DFT results

Formula & Space group & System & experimental value & Functional & V/N [Å³ per atom] \\
\hline
orthorhombic Ga₂Ir & Cmcm & - & volume = 15.32 Å³/atom (diffraction) & r2SCAN & 15.3 \\
SrPt2Si2 & I4/mmm & - & - & r2SCAN & 18.6 \\
HBO2 & P21 & - & HBO2 (P21/c): volume = 8.87 Å³/atom (diffraction) & r2SCAN & 6.9 \\
trigonal Ba₂Pt & P3̄m1 & - & - & r2SCAN+rVV10 & 44.6 \\
KPtBi & P213 & - & - & r2SCAN & 32.2 \\
hexagonal zirconium monotelluride & P6̄m2 & - & volume = 23.63 Å³/atom (diffraction) & PBE & 24.1 \\
hexagonal lanthanum oxysulfide & - & 8 GPa & La2O2S (P-3m1) at ambient pressure: volume = 19.70 Å³/atom (diffraction) & PBEsol & 18.1 \\
monoclinic Cl₂Cs₂HI₃ & C2/m & - & - & vdW-DF-cx & 37.4 \\
hexagonal Ba₂CrO₆Os & P6̄m2 & - & - & r2SCAN+U & 13.6 \\
MnCr2S4 & C2/m & - & MnCr2S4 (Fd-3m): volume = 18.45 Å³/atom (diffraction) & r2SCAN+rVV10 & 17.1 \\
tetragonal Co₄NaS₄ & I4/m & - & - & PBE & 15.6 \\
monoclinic Sb₂Se₂Te & Cm & - & Sb2Se2Te (R3m): volume = 28.79 Å³/atom (diffraction) & PET-OMat-S+D3(BJ) (machine-learned potential) & 28.0 \\
tetragonal CaGe₃Pd & I4mm & - & - & r2SCAN & 19.8 \\
tetragonal CuI₄LiRb₂ & I4̄2m & - & - & r2SCAN & 35.6 \\
hexagonal lithium borocarbide & P6₃/mmc & 12 GPa & - & r2SCAN & 7.0 \\
tI-Na₂Sn₅Zn & - & - & - & PBE & 29.4 \\
L12 ScPt3 & Pm-3m & - & volume = 15.50 Å³/atom (diffraction) & r2SCAN & 15.7 \\
Cu3Bi2 & P-3m1 & - & - & PET-OMAD-S (machine-learned potential) & 19.8 \\
ZrSn2 & Fddd & - & - & r2SCAN & 22.8 \\
rhombohedral CoFe₂O₈V₃ & R3̄m & - & - & r2SCAN & 10.4 \\
hexagonal Te₂TlY & P6₃/mmc & - & - & r2SCAN+rVV10 & 34.3 \\
monoclinic InNaS₂ & C2/m & - & InNaS2 (R-3m): volume = 20.76 Å³/atom (diffraction) & PET-OMAD-S (machine-learned potential) & 20.8 \\
cubic AgS₄Sc₃ & Pm3̄m & - & - & PBEsol & 17.6 \\
tetragonal InSn & P4/mmm & - & - & PBEsol & 26.1 \\